Experiment gives MnB2 (P6/mmm) a Debye temperature of 632 K (calorimetric, low-temperature specific heat). We ran AM05 on AlB2-type manganese diboride in P6/mmm, #191 and found that its longitudinal sound speed is 9.42 km/s, its transverse sound velocity is 5.66 km/s and its Debye temperature is 949 K. When BaMn2P2 (I4/mmm) is measured, the Debye temperature is 348 K (ThCr2Si2-type tetragonal, single crystal, calorimetric, low-temperature heat capacity). When BaMn$_2$P$_2$ in I4/mmm, #139 is calculated with r2SCAN, the longitudinal sound speed is 4.62 km/s, the transverse sound velocity is 2.74 km/s and the Debye temperature is 323 K.